{"compound": "Ba2Al3InO8 (barium aluminum indium oxide)", "space_group": "P3", "system": "fixed Ba2Al3GaO8 cell", "method": "HSE06", "calculated smallest direct gap [eV]": 4.770}
{"compound": "NaAlHfO4 (sodium aluminum hafnium oxide)", "space_group": "I-4", "method": "HSEsol", "calculated smallest direct gap [eV]": 5.737, "hole mass (harmonic mean over directions) [m_e]": 3.555}
{"compound": "In3Ga2AlP6", "space_group": "Pm", "system": "at 6 GPa", "method": "HSE06@PBE", "calculated smallest direct gap [eV]": 2.004}
{"compound": "LaLuS3", "space_group": "Pnma", "method": "GGA-PBEsol", "calculated smallest direct gap [eV]": 2.089}
{"compound": "B5PBi2Sb2", "space_group": "I-4m2", "method": "HSE06", "remark": "doubtful", "calculated smallest direct gap [eV]": 0.291}
{"compound": "SrCaHgF6 (strontium calcium mercury fluoride)", "space_group": "Imm2", "method": "HSE06", "calculated smallest direct gap [eV]": 5.072}
{"compound": "Ba4PBiO", "space_group": "I4mm", "system": "+1.5% shear, axes [100] and [001]", "method": "HSE06", "calculated smallest direct gap [eV]": 1.119, "energy relative to the unstrained cell [meV/atom]": 0.414, "shear stress [GPa]": 0.252}
{"compound": "Ge2Sn4Se5Te", "space_group": "P3m1", "system": "(11-20) biaxial strain, ε = -1.5%", "method": "optB88-vdW", "remark": "doubtful: the gap is so narrow that the bands may be crossed or inverted", "calculated smallest direct gap [eV]": 0.228}
{"compound": "CdPbSn2S3Se", "space_group": "Pm", "method": "MN15", "calculated smallest direct gap [eV]": 1.547}
{"compound": "In2Ga2AlAs5 (indium gallium aluminum arsenide)", "space_group": "I-4m2", "system": "(001) biaxial strain, ε = +0.8%", "method": "r²SCANh+SOC", "calculated smallest direct gap [eV]": 1.116, "energy relative to the unstrained cell [meV/atom]": 1.034, "mean in-plane stress, positive in tension [GPa]": 0.829}
{"compound": "AlBNP", "space_group": "C2/m", "method": "r²SCAN", "calculated smallest direct gap [eV]": 1.840}
{"compound": "KCs4CuO2Se", "space_group": "P4/mmm", "method": "SCAN", "calculated smallest direct gap [eV]": 1.114}
{"compound": "BiN2F5", "space_group": "Immm", "system": "fixed SbN2F5 cell", "method": "evGW@r²SCAN", "calculated smallest direct gap [eV]": 8.336}
{"compound": "Cu4Zr2Te5S", "space_group": "Cm", "method": "r²SCAN", "calculated smallest direct gap [eV]": 0.414}
{"compound": "ordered Hg0.5Zn0.5Se(100) surface", "space_group": "Pna2_1", "system": "slab thickness = 3.6 Å", "method": "HSE06", "calculated smallest direct gap [eV]": 2.261}
{"compound": "C18H10Cl2O2Te2", "space_group": "P-1", "method": "HSE06+D3(BJ)", "calculated smallest direct gap [eV]": 1.492}
{"compound": "C4H6N4O3Se2", "space_group": "P-1", "method": "r²SCAN+D3(BJ)", "calculated smallest direct gap [eV]": 3.405}
{"compound": "Mg2Cd3Se3Te2", "space_group": "R3m", "system": "-4.5% biaxial strain in the (10-10) plane", "method": "GGA-PBEsol", "remark": "doubtful: the gap is so narrow that the bands may be crossed or inverted", "calculated smallest direct gap [eV]": 0.104}
{"compound": "Al2NP", "space_group": "P3m1", "system": "at 2.5 GPa", "method": "r²SCANh", "calculated smallest direct gap [eV]": 0.497}
{"compound": "wurtzite BP", "space_group": "P63mc", "system": "+1.6% uniaxial strain along [0001]", "expt.": "BP (F-43m): smallest direct gap 4.25 eV (film, photo- and electroreflectance)", "method": "GGA-PBEsol", "calculated smallest direct gap [eV]": 2.775}
{"compound": "Ga2Al3AsSb4", "space_group": "Cm", "system": "-1% uniaxial strain along [010]", "method": "HLE17", "calculated smallest direct gap [eV]": 0.639}
{"compound": "WHfTiO6", "space_group": "P1", "method": "HSE06", "calculated smallest direct gap [eV]": 1.635}
{"compound": "Cs2KRbPt2C4", "space_group": "Cm", "system": "(010) biaxial strain, ε = -1%", "method": "HSE06", "calculated smallest direct gap [eV]": 1.812, "energy relative to the unstrained cell [meV/atom]": 2.837, "mean in-plane stress, positive in tension [GPa]": -1.673}
{"compound": "C10H10Br4N2Pt", "space_group": "C2/m", "system": "+1.5% shear, axes [001] and [010]", "method": "RS-DDH+SOC", "calculated smallest direct gap [eV]": 2.368}
{"compound": "Cs4SiGeS6", "space_group": "Cm", "system": "at 4 GPa", "method": "r²SCAN", "calculated smallest direct gap [eV]": 3.093}
{"compound": "Na3PTe4", "space_group": "Pmn2_1", "method": "MS0", "calculated smallest direct gap [eV]": 1.539}
{"compound": "CO2", "space_group": "Pbcn", "system": "under 0.5 GPa", "method": "SCAN0", "calculated smallest direct gap [eV]": 9.429}
{"compound": "TlVF8 (thallium vanadium fluoride)", "space_group": "Amm2", "method": "GW (G0W0 from r²SCAN)", "calculated smallest direct gap [eV]": 5.007, "median energy of the optical transitions [eV]": 9.274}
{"compound": "Cd3SeTe2", "space_group": "Cc", "method": "HSE06", "calculated smallest direct gap [eV]": 1.404}
{"compound": "ZnSeO4", "space_group": "I41/a", "system": "+0.75% uniaxial strain along [100]", "method": "HSE06+D3(BJ)", "calculated smallest direct gap [eV]": 4.331, "median energy of the optical transitions [eV]": 11.34}
{"compound": "SrPbO3 (strontium lead oxide)", "space_group": "C2/m", "expt.": "SrPbO3 (Pnma): band gap 1.76 eV (optical)", "method": "HSE06", "calculated smallest direct gap [eV]": 2.560}
{"compound": "RbKBi2O4 (rubidium potassium bismuth oxide)", "space_group": "C2", "system": "(100) surface, slab thickness = 6.5 Å", "method": "HISS+SOC", "calculated smallest direct gap [eV]": 3.743}